| Compound | Symmetry | System | Functional | Remark | Result | experimental value |
|---|---|---|---|---|---|---|
| ordered Cs2.5Li0.5Sb | P63/mmc, No. 194 | - | PBE | - | computed min. direct gap 0.54 eV | - |
| SrRa2Cl6 | P-3m1, No. 164 | - | r2SCAN+rVV10 | - | V/N 32.5 Å^3/atom | - |
| Sb3AlP4 | P-4m2, No. 115 | - | PBE | - | V/N 26.5 Å^3/atom | - |
| Zn2CaGe2 | I4/mmm, No. 139 | - | PBEsol | - | mass per unit volume 5.57 g cm⁻³; D(EF) 0.31 per eV per atom | - |
| UO3·H2O | Cc, No. 9 | nonmagnetic calculation | r2SCAN+rVV10 | - | mass per unit volume 6.99 g cm⁻³; cohesive energy (E_coh) 5.41 eV/atom | UO2(OH)2 (α, Pbca): density 6.71 g/cm³ (X-ray density, X-ray powder diffraction) |
| MoBe4O3N2 | Pmn21, No. 31 | - | r2SCAN | - | K0 219 GPa | - |
| CoLiF4 | Cmmm, No. 65 | - | PBEsol | - | E_f -2.16 eV/atom | - |
| ZrTi3O8 | Cmmm | - | PBEsol | - | unit cell dimension a 6.557 Å; length of lattice vector b 6.613 Å; lattice parameter c 6.052 Å | - |
| Y4Mg2Se3S5 | R3m | - | r2SCAN | - | E_f -2.10 eV/atom | - |
| α-LiFeO2-type InLiO2 | - | under biaxial strain of -1% in the (001) plane | PBEsol | - | mh* (harmonic average over directions) 0.944 m_e; strain energy 1.616 meV atom⁻¹; mean in-plane normal stress in the tension-positive convention -2.293 GPa | - |
| NiV6Si | Pm-3, No. 200 | 1/1 superlattice | LDA | - | maximum local spin moment 0.000 Bohr magnetons | - |
| Nb3PbS6 | P63/mcm, No. 193 | - | r2SCAN | - | photon-energy span of the optically clear window above the lowest-lying plasmon mode 0.64 eV; hyperbolic bandwidth 0.15 eV; C*ab 1; CIE 1976 lightness (L*) 66; CIE a* 0.00; CIE 1976 colour parameter b* 1 | - |
| AuCu3-type Sn3La | - | - | r2SCAN | - | V/N 27.6 Å^3/atom | volume 27.34 Å³/atom (diffraction) |
| WSe2 with 35% WS2, doped with 10^20.61 cm⁻³ Ta, grown at 1100 °C with anion share 0.6 | - | - | HSE06 defect energies with mass action | - | log₁₀(p/cm⁻³) 20.61; log10 of the solubility limit in cm⁻³ 20.92; chemical-potential supersaturation -0.215 eV | - |
| ordered YSc0.5In0.5N2 | R-3m, No. 166 | - | PBEsol | - | V/N 13.1 Å^3/atom | - |
| Ti2B2C | P63/mmc, No. 194 | - | r2SCAN | - | K0 255 GPa | - |
| PtSn3S7Se | R3m, No. 160 | uniaxially strained by +1% along [0001] | r2SCAN | doubtful | average high-frequency dielectric constant 7.303; long-wavelength refractive index n∞ averaged over polarisation directions 2.702 | - |
| RbPd3Pb2 | P6/mmm | - | r2SCAN | - | E_f -0.26 eV/atom | - |
| SnSi2C3 | I-4m2 | +2.4% biaxial strain in the (001) plane, other dimensions held | HSE06@PBE | - | computed energy band gap 2.06 eV | - |
| Li2Co2VO4(AsO4) | Amm2 | - | r2SCAN+U | - | mass per unit volume 4.28 g cm⁻³ | - |
| ScAuGe | P63mc | at 5 GPa | PET-OMat-S (machine-learned potential) | - | V/N 18.2 Å^3/atom | ScAuGe (P63mc) at ambient pressure: volume 18.34 Å³/atom (diffraction) |
| In8RhLa2 | P4/mmm, No. 123 | - | r2SCAN | - | mass per unit volume 7.78 g cm⁻³; decomposition energy ΔEd (compound minus competing phases) -2 meV atom⁻¹; cohesive energy (E_coh) 3.54 eV/atom; D(EF) 0.39 per eV per atom | - |
| NbSiC2 | P-4m2 | - | PBE | - | lowest optical phonon frequency at Γ (imaginary shown as negative) 201.7 cm⁻¹ | - |
| cubic AlP | - | - | PBE | - | computed lowest direct band-gap energy E_dir 3.261 eV | smallest direct gap 3.6 eV (cubic, 4.2 K, at Γ point) |